DFT results

Pb2EuAl3O8 in Pn-3m by DFT (r2SCAN) -> E_f -2.70 eV atom⁻¹
LaPd4Al2 in I4/mmm by DFT (r2SCAN) -> E_f -0.88 eV atom⁻¹
LiAgNaTaTe4 in P222 by hybrid DFT (HSE06) (remark: doubtful: it includes the strain energy of another functional's geometry) -> E_f -0.62 eV atom⁻¹
CuAu2PdIn in P3m1 by BEEF-vdW (remark: doubtful: this method may have relaxed the cell to another structure than the given one) -> E_f -0.06 eV atom⁻¹
Ti3Nb2Mo in P21/m by DFT (r2SCAN) -> E_f -0.03 eV atom⁻¹
Sc4BBi2 in I4/mmm by DFT (r2SCAN) -> E_f -0.73 eV atom⁻¹
Sr2HfIrO6 in C2/m by MACE-MPA-0 (machine-learned potential) -> E_f -2.66 eV atom⁻¹
Au3In2 in R-3m by r²SCAN-L -> E_f -0.15 eV atom⁻¹
Fe6NO in R-3 by RPA@PBEsol (remark: doubtful: it includes the strain energy of another functional's geometry) -> E_f -0.07 eV atom⁻¹
orthorhombic palladium disulfide by PET-OMATPES (a learned potential that was trained on r²SCAN), at its own relaxed structure and not DFT's -> E_f -0.34 eV atom⁻¹; vs lab value: formation enthalpy = -81 kJ/mol (298 K, thermochemical tables)
LaSnF7 in P21/c by DFT (r2SCAN) -> E_f -3.52 eV atom⁻¹
Ca3Al2N4 in C2/c by r²SCAN+rVV10 -> E_f -1.40 eV atom⁻¹
Ba4CaMg3 in Pmmm by DFT (r2SCAN) -> E_f -0.01 eV atom⁻¹
CuAuF6 in R-3 by DFT (r2SCAN) -> E_f -1.37 eV atom⁻¹
In8N2AsP3Sb2 in C2 by DFT (r2SCAN) -> E_f -0.19 eV atom⁻¹
Ti4Fe in I4/m by AM05 (remark: doubtful: it includes the strain energy of another functional's geometry) -> E_f -0.16 eV atom⁻¹
Y4Rh7Sn6 in Im-3m by DFT (r2SCAN) -> E_f -0.86 eV atom⁻¹
Sn2HfGeAs4 in Cm by DFT (r2SCAN) -> E_f -0.06 eV atom⁻¹
antifluorite potassium selenide in Fm-3m by BLYP -> E_f -1.23 eV atom⁻¹; vs lab value: formation enthalpy = -395 kJ/mol, or -1.36 eV/atom (298 K)
Hg4SSe2Te in R3m by PET-MAD-S 1.6 (machine-learned potential) -> E_f -0.22 eV atom⁻¹
SrHgIn3 in I4mm by TM (remark: doubtful: it includes the strain energy of another functional's geometry) -> E_f -0.34 eV atom⁻¹
Ca2CrAs3 in P-1 by DFT (LDA) -> E_f -0.73 eV atom⁻¹
Sc7NCl12 in R-3 by DFT (r2SCAN) -> E_f -2.23 eV atom⁻¹
SrCa3Zn in Cm by DFT (r2SCAN) -> E_f -0.09 eV atom⁻¹